1. tetragonal samarium oxybromide (SmOBr) (No. 129), free holes: r2SCAN with spin–orbit coupling absolute Seebeck coefficient S(T = 600 K) at doping level N = 1e+18 cm⁻³ 720 μV/K, absolute Seebeck coefficient S(T = 600 K) at doping level N = 1e+19 cm⁻³ 522 μV/K, absolute Seebeck coefficient S(T = 600 K) at doping level N = 1e+20 cm⁻³ 325 μV/K, absolute Seebeck coefficient S(T = 600 K) at doping level N = 1e+21 cm⁻³ 141 μV/K
2. EuAl2Te4 (P4/nbm), 151Eu Mössbauer spectrum: r2SCAN+rVV10 europium isomer shift referenced to EuF3 -14.0 mm/s, Eu quadrupole interaction eQV_zz 5.13 mm/s, Eu-site Vzz 4.08 ×10²¹ V/m², asymmetry parameter of the electric field gradient at Eu 0.00
3. hexagonal Ti2NiP2 (No. 194): r²SCAN Ti-site Vzz -0.52 ×10²¹ V/m², asymmetry parameter of the electric field gradient at Ti 0.00, magnitude of CQ(Ti) 3.11 MHz, highest ν_NQR(Ti) 0.666 MHz, Ni-site Vzz -0.35 ×10²¹ V/m², asymmetry parameter of the electric field gradient at Ni 0.00
4. epsilon-molybdic oxide: GGA-PBEsol calculated Eg (direct) 2.59 eV [measured: MoO3 (orthorhombic alpha-MoO3, Pnma): smallest direct gap 3.2 eV (nanostructure, diffuse reflectance spectroscopy)]
5. hexagonal iron(III) phosphite (Fe2(HPO3)3) (No. 176): r2SCAN+U P-site Vzz -2.62 ×10²¹ V/m², asymmetry parameter of the electric field gradient at P 0.29
6. monoclinic SrCo3O(PO4)3 (No. 11): r2SCAN+U shifted to the HSE06 gap principal refractive index at 589 nm (axis inclined 34° to c) 2.07, 589 nm refractive index along an indicatrix axis inclined at 48° to a 2.16, 589 nm refractive index along an indicatrix axis inclined at 21° to b 2.25
7. LuMnRh2 (Pmmm): GGA-PBEsol E_form -0.5 eV atom⁻¹
8. orthorhombic YCuSnTe2Se (No. 63): r2SCAN+rVV10 mean atoms-in-molecules (AIM) charge on Y 1.84 e, mean atoms-in-molecules (AIM) charge on Cu 0.19 e, mean atoms-in-molecules (AIM) charge on Sn 0.90 e, mean atoms-in-molecules (AIM) charge on Te -0.92 e, mean atoms-in-molecules (AIM) charge on Se -1.09 e
9. zincblende beryllium telluride, vacancy on the Te sublattice: r2SCAN with HSE06 band edges (remark: further charges may be stable) number of unpaired electrons per defect of charge +2 0.00, number of unpaired electrons per defect of charge +1 1, number of unpaired electrons per defect of charge 0 0.00, number of unpaired electrons per defect of charge -2 0.00
10. monoclinic Cu3TiO4 (No. 10): r2SCAN+U Bader volume averaged over Cu sites 13.0 Å^3, Bader volume averaged over Ti sites 6.8 Å^3, Bader volume averaged over O sites 11.5 Å^3
11. orthorhombic La3Ge5 (No. 63): r²SCAN CIELAB lightness L* 75, a* -2, CIE 1976 b* coordinate -3, chroma C* 4
12. CaMg5Rh2 (Immm): r²SCAN Im ε_inter at ħω = 0.5 eV 87, Im ε_inter at ħω = 0.75 eV 44, Im ε_inter at ħω = 1 eV 30, Im ε_inter at ħω = 1.25 eV 26, Im ε_inter at ħω = 1.5 eV 21, Im ε_inter at ħω = 2 eV 11
13. trigonal FeTiAsO6 (No. 163): r2SCAN+U net magnetization 0.0 μB per atom
14. monoclinic RhSbBr6 (No. 5): r2SCAN+rVV10 valence band DOS mass 2.0 m_e, 300 K effective density of valence-band states NV 6.9e+19 cm^-3, VB1–VB2 splitting 0.84 eV
15. orthorhombic BaGa2Te4 (No. 66), free holes: r2SCAN with spin–orbit coupling (remark: The undoped crystal's own electrons and holes change the coefficient by 10 μV/K or more up to 10¹⁸ per cm³ at 600 K and up to 10¹⁹ at 900 K, and the second set's often at heavier doping and lower temperature too. Those values, of which some even have their sign reversed, hang on the gap, and on giving electrons and holes the same relaxation time. r2SCAN usually makes a gap too narrow. HSE06 gives these bands a gap of 0.95 eV) absolute Seebeck coefficient S(T = 900 K) at doping level N = 1e+18 cm⁻³ -49 μV/K, absolute Seebeck coefficient S(T = 900 K) at doping level N = 1e+19 cm⁻³ 423 μV/K, absolute Seebeck coefficient S(T = 900 K) at doping level N = 1e+20 cm⁻³ 283 μV/K, absolute Seebeck coefficient S(T = 900 K) at doping level N = 1e+21 cm⁻³ 106 μV/K
16. Sb20Si13Te35Se32 glass: r2SCAN+rVV10 (remark: a learned potential made the glass; this method failed its lab check; its conductivities tend to be low) Allen-Feldman thermal conductivity at 600 K 0.133 W/m·K
17. tetragonal V2CrRu (No. 123): r²SCAN (remark: metallic, and in good metals electrons carry most of the heat) B/G 1.55, longitudinal sound velocity vL 6.20 km s⁻¹, shear sound velocity 3.66 km s⁻¹, Debye sound velocity vD 4.05 km s⁻¹, TD 514 K, κ_min 1.4 W/m·K
18. MgCd4Zn3Se8 (P3m1): CAM-B3LYP calculated band-gap energy 4.3 eV
19. tetragonal SrCoIrP2 (No. 119): r²SCAN shortest Co–P bond length 2.29 Å, shortest Ir–P bond length 2.29 Å, shortest Sr–P bond length 3.21 Å
20. orthorhombic Ba2WO5 (No. 62): r²SCAN modulus of elasticity in shear 47.8 GPa, Young's modulus 122 GPa, transverse contraction ratio 0.27, theoretical density 7.28 g cm⁻³, bulk modulus under hydrostatic loading 89.1 GPa, AU 0.13
21. orthorhombic ZrIrGa4 (No. 63): r²SCAN optical absorption per unit volume of a small spherical particle in water between 400 and 700 nm 11 μm²/μm³, optical absorption per unit volume of a small spherical particle in water between 700 and 1350 nm 4.2 μm²/μm³
22. monoclinic KLiPuBr5 (No. 15): r2SCAN+rVV10 E_form -1.9 eV atom⁻¹
23. tetragonal Hg4SSeTe2 (No. 121): BEEF-vdW (remark: without LO-TO splitting) highest optical phonon frequency at Γ 202 1/cm
24. orthorhombic Sr2Pt2Cu (No. 71): r²SCAN relative increase in electrical resistivity with temperature at 300 K 0.34 % per K, 77 K resistivity 2.7 μΩ·cm, electrical resistivity ρ at 300 K of a 8 nm wire oriented along the most favourable of the three axes 21 μΩ·cm, electronic mean free path λ at T = 300 K weighted by contribution to the current 17 nm, Drude momentum relaxation time at 300 K 22 fs, electronic part of the thermal conductivity at 300 K derived from the electrical resistivity via the W–F law 57 W/m·K